Simulation summary

SrCa3Cu (space group Pm-3m) by BEEF-vdW -> frequency of the lowest Γ-point optical mode (negative values denote imaginary frequencies) 50.57 1/cm
ordered CdTe0.875Se0.125 (space group F-43m), vacant selenium site, in the growth regime where the defect forms most readily by r2SCAN+rVV10 with HSE06 band edges (remark: further charges may be stable) -> energy of defect formation with the Fermi level at the gap centre 1.44 eV
SrSb2O6(10-11) deposited on trigonal SiO2(10-10) by r2SCAN+rVV10 -> shortest interatomic distance across the interface 1.65 Å, dipole-induced potential shift at the interface -1.87 eV
K3Na3CdBr8 (space group R-3m) by r2SCAN+rVV10 -> effective mass of electrons 0.48 mₑ
NaCl(100)/AlGaAs2(100) [zincblende (110)] heterojunction, fit 2 by r2SCAN+rVV10 with HSE06 band edges -> hole barrier from NaCl into AlGaAs2 -3.80 eV, electron barrier from AlGaAs2 into NaCl 1.13 eV
Cu3Rh3S8 (space group R-3m) by DFT-r2SCAN -> electric field gradient Vzz at Rh -4.39 ×10²¹ V/m², asymmetry parameter of the electric field gradient at Rh 0.11
ferroelectric NaNO2 by optB88-vdW (remark: without LO-TO splitting) -> highest Γ-point phonon frequency 1297 1/cm [observed: highest zone-centre phonon 1327 cm⁻¹ (powder, Raman)]
La3Ag3In (space group C2/m) by DFT-r2SCAN -> electric field gradient Vzz at In 8.33 ×10²¹ V/m², asymmetry parameter of the electric field gradient at In 0.13, In quadrupolar coupling constant CQ (absolute value) 155 MHz, highest NQR transition frequency for In 25.9 MHz
TaNiRuIr (space group Pmmm) by DFT-r2SCAN -> colour parameter L* 82, CIELAB a* (+ red, − green) 0.00, CIELAB b* (+ yellow, − blue) -4, C* (CIELAB color) 4
Li2MgVF6 (space group R3) by r2SCAN+U shifted to the HSE06 gap -> absorption threshold for vertical transitions at α = 1 μm⁻¹ 7.74 eV, calculated onset–gap separation (E_onset − E_gap) 3.42 eV, absorption threshold for vertical transitions at α = 10 μm⁻¹ 9.95 eV, direct optical absorption coefficient α at λ = 589 nm 0.00 per μm, ideal solar cell efficiency for a 0.5 μm thick absorber with direct absorption only 0.0 %
TiNbSe (space group P4/nmm), atomically thin sheet, 2-layer by r2SCAN+rVV10 -> E_vac − EF 4.43 eV
AgMnCl3 (space group R-3) by r2SCAN + spin-orbit coupling -> MAE per unit volume -0.18 MJ/m³, MAE -0.13 meV per magnetic atom
BaCa2(AsO4)2 (space group R-3), electrons in the conduction band by r2SCAN + spin-orbit coupling -> Seebeck coefficient (1e+18 cm⁻³ doping, 600 K) -483 μV K⁻¹, Seebeck coefficient (1e+19 cm⁻³ doping, 600 K) -288 μV K⁻¹, Seebeck coefficient (1e+20 cm⁻³ doping, 600 K) -117 μV K⁻¹
IBr3 (space group P-1), external pressure of 2 GPa by HSE06+D3 -> cell volume per atom 31.7 A^3/atom
MnNbCl6 (space group C2/c) by r2SCAN+U+rVV10 -> Mn 3d orbital occupancy per atom 5.2, VBM-referenced center of mass of the occupied Mn 3d partial DOS -4.14 eV, Nb 4d orbital occupancy per atom 3.5, Cl 3p orbital occupancy per atom 5.4, VBM-referenced center of mass of the occupied Cl 3p partial DOS -3.95 eV
YNi2B2C (100) (space group I4/mmm), t_film = 5.3 Å by DFT-r2SCAN -> E_surf 2.37 J/m²
NaInBr2 (space group Fd-3m) by r2SCAN+rVV10 shifted to the HSE06 gap -> absorption threshold for vertical transitions at α = 10 μm⁻¹ 3.75 eV, direct optical absorption coefficient α at λ = 589 nm 0.00 per μm, ideal solar cell efficiency for a 0.5 μm thick absorber with direct absorption only 0.7 %
ordered ScTe0.75Se0.25 (space group Cmmm) by DFT-r2SCAN -> enthalpy of formation -1.40 eV per atom
GaZr4N2S (space group P-6m2) by DFT-r2SCAN (remark: metallic, and in good metals electrons carry most of the heat) -> electronic part of the thermal conductivity at 300 K derived from the electrical resistivity via the W–F law 20 W/(m·K), B/G ratio 1.80, longitudinal speed of sound 6.60 km/s, transverse sound velocity 3.73 km/s, mean sound velocity vm 4.14 km/s, Debye temperature θD 494 K, minimum lattice thermal conductivity κ_min 1.3 W/(m·K)
Sc3MgRu2 (space group P4/mmm) by DFT-r2SCAN -> mass density 5.28 g/cm^3, ΔE vs. competing phases -7 meV/atom, electronic DOS g(EF) 0.59 per eV per atom
Sc3Ru2Ga (space group P4/mmm) by optB88-vdW -> DOS within ~0.2 eV of EF 0.514 states/eV per atom
In2B2As3Sb (space group Fmm2) by DFT-r2SCAN -> enthalpy of formation 0.16 eV per atom
ScSH (11-20) (space group P-6m2), t_film = 3.5 Å by DFT-r2SCAN -> conduction band minimum below the vacuum level 5.61 eV
(NH4)2VO(P2O7) (space group P4bm) by r2SCAN+U+rVV10 -> E_hull 14 meV/atom, mass density 2.37 g/cm^3